First-principles data

Measurements on Ca2SiO4 (P21/c) find a bulk modulus of 103 GPa (powder).
Task: estimate the PBEsol result for dicalcium silicate (Pbam).
Answer: bulk modulus 149 GPa

Q: What does r2SCAN give for SrY<sub>2</sub>IrO<sub>6</sub> (P2<sub>1</sub>/c)?
A: The field gradient Vzz (Y) is -10.7 ×10²¹ V/m², the field gradient's asymmetry (Y) is 0.69, the field gradient Vzz (Sr) is -13.8 ×10²¹ V/m², the field gradient's asymmetry (Sr) is 0.55, the quadrupole coupling size (Sr) is 102 MHz and the highest NQR line (Sr) is 16.5 MHz.

Task: estimate the r2SCAN+rVV10 result for La<sub>4</sub>Br<sub>5</sub>Cl (C2/m) (remark: metallic, and in good metals electrons carry most of the heat).
Answer: bulk over shear modulus 2.22, longitudinal sound speed 3.11 km/s, transverse sound speed 1.65 km/s, mean sound speed 1.84 km/s, Debye temperature 175 K and minimum lattice thermal conductivity 0.36 W/(m K)

Task: estimate the r2SCAN result for La<sub>2</sub>Pd<sub>4</sub>AlGe<sub>3</sub> (P-4m2).
Answer: unscreened plasma energy of free electrons 4.18 eV, least unscreened plasma energy over polarisations 2.83 eV, lowest plasmon 12.91 eV, plasmonic quality −ε1/ε2 at 633 nm 0.19, sunlight absorbed by an opaque piece 41 % and daylight through a 10 nm film 35 %

Task: estimate the PBEsol result for ScTa2Ga4 (I4/mmm) (-1.5% biaxial strain in the (001) plane).
Answer: volume 16.5 Å³/atom

Task: estimate the r2SCAN+rVV10 result for a-HfO<sub>2</sub>-Nb<sub>2</sub>O<sub>5</sub>-La<sub>2</sub>O<sub>3</sub>-SiO<sub>2</sub> (23.8 mol% Nb<sub>2</sub>O<sub>5</sub>, 12.2 mol% La<sub>2</sub>O<sub>3</sub> and 6.8 mol% SiO<sub>2</sub>, balance HfO<sub>2</sub>) (remark: a learned potential made the glass).
Answer: density 6.60 g/cm³

Task: estimate the SevenNet-l3i5 (machine-learned potential) result for CoPt<sub>2</sub>Ni<sub>4</sub> (R3m).
Answer: shear modulus (Hill average) 72.32 GPa, Young's modulus (Hill average) 195.9 GPa, elastic constant C11 343.1 GPa, elastic constant C12 179.5 GPa, elastic constant C13 153.1 GPa and elastic constant C33 362.4 GPa

Q: What does HSE06 give for the gallium-gallium pair (Ga<sub>Hf</sub>–Ga<sub>Hf</sub>) in HZO (Pc) (ordered alloy) (remark: the host may rearrange around Ga_Hf–Ga_Hf(+1); a lower state of Ga_Hf–Ga_Hf(+1) may be missing; the host may rearrange around Ga_Hf–Ga_Hf(0))?
A: The transition level above valence band (+1/0) is 0.62 eV and the transition level below conduction band (+1/0) is 4.97 eV.

Task: estimate the TASK result for Ga<sub>4</sub>Al<sub>2</sub>AsSb<sub>5</sub> (C2).
Answer: mean electron mass 0.17 m_e

Q: What does r2SCAN give for Cd<sub>2</sub>Ag<sub>3</sub> (Immm)?
A: The lowest optical phonon at the zone centre (negative if imaginary) is 54.39 cm⁻¹.

Q: What does HSE06 give for Ti2ZrNi4Sb4 (I-42m) (+1.5% shear strain between [100] and [001])?
A: The calculated band gap is 0.95 eV.

Task: estimate the r2SCAN result for HfNiIrGa (I-4m2).
Answer: elastic constant (C11) 216 GPa, elastic constant (C12) 196 GPa, elastic constant (C13) 179 GPa, elastic constant (C33) 279 GPa, elastic constant (C44) 83.5 GPa and elastic constant (C66) 130 GPa

Task: estimate the r2SCAN with HSE06 band edges result for a hydrogen interstitial (H<sub>i</sub>) in GaAlP<sub>2</sub> (R3m).
Answer: transition level above valence band (+1/-1) 1.18 eV and transition level below conduction band (+1/-1) 1.08 eV

Q: What does r2SCAN give for Pd2ScO4 (I41/a)?
A: The states at the Fermi level per eV per atom of its element (Pd 4d) is 0.32, the states at the Fermi level per eV per atom of its element (Sc 3d) is 0.012 and the states at the Fermi level per eV per atom of its element (O 2p) is 0.073.

Q: What does RPA+ on r2SCAN's orbitals give for B migration by the interstitial mechanism in SiC (3C, charge +3) (remark: this method missed its lab check)?
A: The migration barrier (in all three dimensions) is 3.01 eV.

Q: What does HSE06 give for TlMn2SnO6 (P1)?
A: The sizes of the largest moments within atomic spheres (Mn) is 4.13 μB.

Q: What does r2SCAN+rVV10 give for neutral aluminum on the nickel site (Al<sub>Ni</sub>) in Co<sub>2</sub>NiAgAl<sub>4</sub> (Cmmm) (supercell of 32 atoms)?
A: The density of states within about 0.4 eV of the Fermi level is 0.459 states/eV per atom.

Task: estimate the PET-MAD-S 1.6+D3(BJ) (machine-learned potential) result for CsRbCl<sub>2</sub> (P4/mmm) (remark: without LO-TO splitting).
Answer: top optical phonon 161 cm-1

Q: What does r2SCAN give for La<sub>3</sub>Pd<sub>2</sub>Au<sub>4</sub> (C2/m)?
A: The states at the Fermi level is 0.63 per eV per atom.

Experiment gives NaSi3BO8 (P-1) a volume of 11.33 Å³/atom (diffraction).
Q: What does r2SCAN0 give for NaSi3BO8 (P-1)?
A: The volume is 11.2 Å³/atom.

Q: What does r2SCAN give for AgScSbS4 (Imma)?
A: The mean Bader basin volume (Ag) is 22.3 Å³, the mean Bader basin volume (Sc) is 10.2 Å³, the mean Bader basin volume (Sb) is 17.7 Å³ and the mean Bader basin volume (S) is 27.1 Å³.

Task: estimate the r2SCAN+rVV10 result for C15H14N2 (Fdd2).
Answer: mean Bader charge (C) 0.12 e, mean Bader charge (H) 0.06 e and mean Bader charge (N) -1.29 e

Q: What does r2SCAN+rVV10 give for Fd-3m LaRh2(111) on Fm-3m Cu(111), fit 2?
A: The work of separation is 2.57 J/m², the shortest distance across is 2.47 Å and the contact potential is -1.87 eV.

Q: What does PBEsol give for LiScS<sub>2</sub> (P3m1)?
A: The hole mass (harmonic mean over directions) is 0.476 m_e and the median energy of the optical transitions is 4.865 eV.

Task: estimate the r2SCAN result for Ag<sub>2</sub>Sc<sub>2</sub>GeO<sub>6</sub> (C2/m) (at 300 kelvin).
Answer: median free path (heat carriers) 39 nm, median speed (heat carriers) 3.8 km/s and median lifetime (heat carriers) 12 ps

Task: estimate the r2SCAN shifted to the HSE06 gap result for Cs<sub>3</sub>Rh<sub>2</sub>O<sub>4</sub> (Cmcm).
Answer: onset of direct absorption at 10 per μm 1.51 eV and efficiency of an ideal solar cell 0.5 μm thick by direct absorption 29.0 %

Task: estimate the r2SCANh result for Ag47BiS24 (Amm2).
Answer: energy above competing phases 22 meV/atom

Task: estimate the r2SCAN+rVV10 result for BaGe2As2 (P42mc).
Answer: rms displacement along one axis at 0 K (Ba) 0.044 Å, rms displacement along one axis at 0 K (Ge) 0.042 Å and rms displacement along one axis at 0 K (As) 0.044 Å

Task: estimate the dielectric-dependent PBE0 result for amorphous Ti0.6Tb0.4O1.8 on GaN (remark: a learned potential made the glass; 4f levels left out).
Answer: calculated insulator gap 5.146 eV

Q: What does r2SCAN+U+rVV10 give for Fe₂CeBr₈ (C2/m, #12)?
A: The energy above hull is 106 meV/atom and the density is 4.22 g/cm³.

Q: What does PBEsol+DMFT at 600 K with a fixed double counting give for TiW7 (Im-3m)?
A: The magnetic ions' share of the states at the poorer edge of the gap by DMFT, taken as 0 if there is no gap or a wide band sets it is 0.00 %.

Q: What does r2SCAN give for Au<sub>2</sub>AgCo<sub>2</sub>Zn<sub>2</sub> (C2/m)?
A: The longitudinal speed of sound in a polycrystal is 3.910 km/s, the transverse speed of sound in a polycrystal is 1.785 km/s and the elastic Debye temperature is 245.3 K.